Simulation summary

With DFT (PBE), we obtain for Li13Si3 (Pm-3m) a density of 1.17 g/cm³, an energy above competing phases of 32 meV/atom, a cohesive energy of 2.34 eV/atom and a states at Fermi level of 0.28 per eV per atom.
Calculations on In2B2N3P (Cm) with PET-MAD-S 1.6 (machine-learned potential) yield a lowest optical phonon at the zone centre (negative if imaginary) of -386.2 cm⁻¹.
Calculations on beryllium-doped BP with a dopant concentration of 10^16.3 cm⁻³, annealed at 1100 °C after growth at 1100 °C, an anion share of 0.15 and a hydrogen partial pressure of 10^−3 bar with VASP (PBEsol with hybrid band edges) yield a log10 of the holes per cm³ of 16.28 and a supersaturation of -1.10 eV.
Calculations on delta-RbPbI₃ with r2SCAN+rVV10 yield a formation energy of -1.15 eV/atom.
With DFT (PBEsol), we obtain for CaZn5 (P6/mmm) (on the lattice of CaCu5) a resistivity times mean free path, ρλ (along c) of 10.32 10⁻¹⁶ Ω m².
With DFT (PBEsol), we obtain for hcp Cd a lowest optical phonon at the zone centre (negative if imaginary) of 36.98 cm⁻¹, a resistivity from phonons at 300 K (in the basal plane) of 8.956 μΩ cm, a resistivity from phonons at 300 K (along c) of 13.34 μΩ cm, an electron-phonon coupling constant λ of 0.605 and an electrons' mean free path at 300 K of 12.50 nm. As measured, Cd (P63/mmc) has a resistivity of 6.9 μΩ cm (in the basal plane, heading says room temperature, text says near 0 C), a resistivity of 7.79 μΩ cm (hexagonal, single crystal, along c, 273 K) and an electron–phonon coupling constant of 0.38 (hcp).
With r2SCAN+U, we obtain for monoclinic Na1 O8 V3 (P2₁/m, No. 11) a formation energy of -2.35 eV/atom.
With DFT-LDA, we obtain for hexagonal Co1 Te1 (P6₃/mmc, No. 194) a lowest optical phonon at the zone centre (negative if imaginary) of 109.4 cm⁻¹.
With r2SCAN+rVV10, we obtain for trigonal Cl9 Cs3 Gd2 (P3̄m1, No. 164) a volume of 32.2 Å³/atom.
Calculations on orthorhombic ordered Na₀.₅Li₀.₅EuAs (Ibam, No. 72) with DFT (r2SCAN) yield a theoretical band gap of 0.00 eV.
Calculations on BiSCl (Pnma) with DFT (r2SCAN) yield a density of 5.46 g/cm³, an energy above competing phases of -34 meV/atom and a cohesive energy of 2.94 eV/atom. In the lab, it shows a density of 6.04 g/cm³ (298 K, X-ray).
Calculations on downeyite (SeO₂) with hybrid DFT (HSE06) yield a theoretical band gap of 5.07 eV.
With DFT (PBE), we obtain for orthorhombic N3 U1 Y1 (Pnma, No. 62) a net magnetic moment of 0.00 μB/atom.
With r2SCAN+rVV10, we obtain for cubic Br2 K6 O4 Si1 (F4̄3m, No. 216) a density of 2.53 g/cm³ and a cohesive energy of 3.85 eV/atom.
With PBEsol+DMFT at 600 K, we obtain for rhombohedral Cu3 K1 Ni1 O6 (R3̄m, No. 166) (double counting: following, kelvin: 600) a magnetic ions' share of the states at the poorer edge of the gap by DMFT, taken as 0 if there is no gap or a wide band sets it of 0.0 %.
Calculations on monoclinic Al1 B2 Lu1 O6 (C2/c, No. 15) with DD-r2SCANH with spin-orbit coupling yield a theoretical band gap of 9.73 eV.
Calculations on monoclinic B2 Be1 C2 (Cc, No. 9) with hybrid DFT (HSE06) yield a net magnetic moment of 0.00 μB/atom.
With DFT (r2SCAN), we obtain for KLiZnTe2 (I-4m2) a net magnetic moment of 0.00 μB/atom.
Calculations on monoclinic Li4 O8 Ti3 (C2, No. 5) with r2SCAN+U yield a density of 3.46 g/cm³ and an energy above competing phases of 15 meV/atom.
With r2SCAN+rVV10, we obtain for tetragonal Pd3 Se4 Th1 (P4₂/mmc, No. 131) a density of 8.38 g/cm³, a cohesive energy of 4.75 eV/atom and a states at Fermi level of 0.322 per eV per atom.
With DFT (r2SCAN), we obtain for tetragonal B2 Mo1 Re1 (I4₁md, No. 109) a volume of 10.1 Å³/atom.
Calculations on orthorhombic Rh3 Si5 U2 (Ibam, No. 72) with DFT (r2SCAN) yield a net magnetic moment of 0.00 μB/atom.
Calculations on rhombohedral Cd1 Mo6 S8 (R3̄, No. 148) with DFT (r2SCAN) yield a density of 5.66 g/cm³, an energy above competing phases of -2 meV/atom, a cohesive energy of 4.68 eV/atom and a states at Fermi level of 0.62 per eV per atom.
Calculations on hexagonal B4 Hf1 Mn1 (P6/mmm, No. 191) with DFT (r2SCAN) yield a density of 8.63 g/cm³, an energy above competing phases of 22 meV/atom, a cohesive energy of 6.41 eV/atom and a states at Fermi level of 0.09 per eV per atom.
Calculations on tetragonal Al2 B1 N3 (I4̄m2, No. 119) with DFT (PBEsol) yield a volume of 8.9 Å³/atom.
Calculations on orthorhombic Al1 C1 N1 S2 (Pmn2₁, No. 31) with r2SCAN+rVV10 yield a volume of 19.1 Å³/atom.
With DFT (r2SCAN), we obtain for hexagonal N1 Na1 O3 (P6̄2c, No. 190) a net magnetic moment of 0.00 μB/atom.
Calculations on cubic Bi1 Pb3 (Pm3̄m, No. 221) with DFT (r2SCAN) yield a density of 10.88 g/cm³, an energy above competing phases of 30 meV/atom and a states at Fermi level of 0.54 per eV per atom.
With DFT (PBE), we obtain for MgOsGa2 (P42/mnm) a net magnetic moment of 0.00 μB/atom.
With PET-OMAD-S (machine-learned potential), we obtain for zinc blende AlAs (-1.2% axial strain in the [110] direction) a mean lattice thermal conductivity at 300 K of 63.90 W/(m K) and a mean lattice thermal conductivity at 300 K with a single isotope of each element of 63.90 W/(m K). Measurements on unstrained AlAs (F-43m) find a thermal conductivity of 0.8 W/(cm K) (300 K).
With DFT (PBE), we obtain for a surface of H₃C–Si–CH₂–Si(O)(O)–NH₂ dimers subjected to a strain of −1% a strain and crowding energy of 1.52 eV per dimer and an ionisation energy of 3.74 eV.
Calculations on TaIrSn (F-43m) with hybrid DFT (HSE06) yield a theoretical least direct gap of 2.34 eV. In experiments on it, the smallest direct gap is 2.4 eV (powder, diffuse reflectance).